manganese carbodiimide (MnCN$_2$) (space group R-3m, #166) by r²SCAN -> density 3.46 g/cm³, energy above competing phases 6 meV/atom, cohesive energy 5.41 eV/atom
zinc-blende ZnS (space group F-43m), W substituting for Zn, 1 in 16 by AM05 (remark: doubtful: it includes the strain energy of another functional's geometry) -> substitution energy 4.78 eV
HfCo$_5$ intermetallic (space group P6/mmm, #191) by r²SCAN -> net magnetic moment 1.25 μB per atom
PdAuIn$_2$ intermetallic (space group Fm-3m, #225) by r2SCAN+rVV10 -> density 12.06 g/cm³, energy above competing phases 91 meV/atom, cohesive energy 3.72 eV/atom, states at Fermi level 0.22 per eV per atom
Tc$_5$CoGe$_2$ (technetium cobalt germanide) (space group Amm2, #38) by r²SCAN -> density 10.37 g/cm³, energy above competing phases 148 meV/atom, cohesive energy 5.42 eV/atom, states at Fermi level 0.84 per eV per atom
C$_{14}$H$_{18}$N$_{12}$O$_8$Zn (space group P-1, #2) by r2SCAN+rVV10 -> elastic constant (C11) 23.9 GPa, elastic constant (C12) 19.0 GPa, elastic constant (C13) 12.4 GPa, elastic constant (C22) 36.8 GPa, elastic constant (C23) 5.2 GPa, elastic constant (C33) 25.3 GPa
rock-salt ZrN (space group Fm-3m) by r²SCAN -> plasma energy in r2SCAN 8.90 eV, resistivity at 300 K of a square wire 8 nm wide in r2SCAN 20.8 μΩ cm, phonon-limited resistivity at 77 K by Ziman's formula in r2SCAN 1.39 μΩ cm, Drude lifetime of the electrons at 300 K in r2SCAN 4.3 fs, rise of the phonon-limited resistivity with temperature at 300 K in r2SCAN 0.421 % per K, ratio of the highest to the lowest resistivity by direction in r2SCAN 1.00 [experimental value: ZrN (Fm-3m): plasma energy = 7.35 eV (film, 295 K, Drude-Lorentz fit to published optical spectra)]
TiTa$_2$Rh$_5$ intermetallic (space group Pbam, #55) by r²SCAN -> formation energy -0.67 eV per atom